DFT results

formula & symmetry & system & functional & remark & result & experiment \\
\hline
Mn4Sr7O13 & P21/c & - & r2SCAN+U & - & formation energy -2.71 eV/atom & - \\
octalithium plumbate & R-3 & - & DFT (r2SCAN) & - & electronic permittivity 3.40; ionic permittivity 8.63; refractive index 1.84; birefringence 0.043; reflectance below the gap 0.088; electronic polarisability 14.6 Å³ per formula unit & - \\
Rh2CaGe2 & I4/mmm & - & DFT (r2SCAN) & - & resistivity rise at 300 K 0.36 % per K; resistivity at 77 K 2.0 μΩ cm; resistivity of 8nm wire along best of three axes at 300 K 23 μΩ cm; current weighted mean free path at 300 K 15 nm; Drude lifetime at 300 K 20 fs; electronic thermal conductivity by Wiedemann Franz at 300 K 56 W/(m K) & - \\
IrRhRbSb2 & I-4m2 & - & r2SCAN+rVV10 & - & unscreened plasma energy of free electrons 3.15 eV; least unscreened plasma energy over polarisations 1.87 eV; lowest plasmon 11.90 eV; sunlight absorbed by an opaque piece 59 %; daylight through a 10 nm film 28 %; width of hyperbolic range 0.00 eV & - \\
strontium metavanadate & C2/m & P = 6 GPa & PET-MAD-S 1.6 (machine-learned potential) & - & volume 12.2 Å³/atom & SrV2O6 (Pnma) at ambient pressure: volume 12.49 Å³/atom (diffraction) \\
Y2NdTl3Se6 & C2/m & - & r2SCAN+rVV10 & 4f levels left out & energy above hull 2 meV/atom; density 6.69 g/cm³; formation energy with spin-orbit coupling -1.566 eV/atom & - \\
ZnPt9Cr2 & P4/mmm & - & DFT (r2SCAN) & - & nearest neighbours (Cr–Pt) 2.75 Å; nearest neighbours (Pt–Pt) 2.75 Å; nearest neighbours (Pt–Zn) 2.76 Å & - \\
MgCuAs2 & Fmmm & - & DFT (r2SCAN) & - & plasma frequency 4.30 eV; rms Fermi velocity 5.82 ×10⁵ m/s; resistivity times mean free path 18.3 ×10⁻¹⁶ Ω m²; lowest plasma frequency 2.48 eV; highest plasma frequency 5.50 eV; resistivity times mean free path along best axis 13.4 ×10⁻¹⁶ Ω m² & - \\
LiNbO3-type zinc metastannate & - & - & DFT (r2SCAN) & - & static dielectric constant 15.8 & - \\
Al5C3N & P63mc & - & DFT (LDA) & - & volume 11.1 Å³/atom & volume 11.22 Å³/atom (diffraction) \\
SrBa2I6 & P-62m & +1.6% strain applied along the [11-20] axis & vdW-DF-cx & - & energy relative to the unstrained cell 0.945 meV/atom; uniaxial stress, positive in tension 0.471 GPa & - \\
Sn2NbTiSb2 & P4mm & - & DFT (r2SCAN) & - & interband ε2 (3 eV) 30; interband ε2 (5 eV) 13 & - \\